## LiSrH2I in I4mm
r²SCAN results
computed direct gap E_g^dir: 3.99 eV

## CsCu3S2 (cesium copper sulfide) in #164
HSE06 results
computed direct gap E_g^dir: 3.18 eV
density: 3.71 g cm⁻³
energy relative to competing phases: -65 meV atom⁻¹

## SrPbO3 (strontium lead oxide) in #148
r²SCAN results
computed direct gap E_g^dir: 2.16 eV
measured: SrPbO3 (Pnma): band gap = 1.76 eV (optical)

## Al3AsO6 in #147
HSE06 results
computed direct gap E_g^dir: 6.01 eV

## BaCu2O4 (barium copper oxide) in #131, ISPIN = 1
r²SCAN+rVV10 results
computed direct gap E_g^dir: 1.11 eV

## In2Ra3O5I2 in #139
HSE06 results
computed direct gap E_g^dir: 2.10 eV

## BiB3S6 in #188
HSE06 results
computed direct gap E_g^dir: 2.46 eV
computed E_g (with SOC): 1.92 eV

## Rb7CaLu6F27 (rubidium calcium lutetium fluoride) in #146
HSE06 results
computed direct gap E_g^dir: 7.58 eV

## CuMnF6 in P-1
r²SCAN+U results
computed direct gap E_g^dir: 0.77 eV

## SbAsTe2I2 in Cm
HSE06 results
computed direct gap E_g^dir: 1.40 eV

## Tl2Pb2Se3 in R-3m, no spin
r²SCAN+rVV10 results
computed direct gap E_g^dir: 0.41 eV

## K2NiF4-type MgRb2F4
r²SCAN0 results
computed direct gap E_g^dir: 10.07 eV
density: 4.04 g cm⁻³
energy relative to competing phases: -10 meV atom⁻¹